{"compound": "NbIr", "space_group": "P4/mmm", "method": "LDA", "atomic volume [Å³ per atom]": 15.2, "observed": "volume = 15.66 Å³/atom (diffraction)"}
{"compound": "zinc-blende CdTe", "space_group": "F-43m", "method": "PBEsol", "atomic volume [Å³ per atom]": 34.2, "observed": "volume = 34.01 Å³/atom (diffraction)"}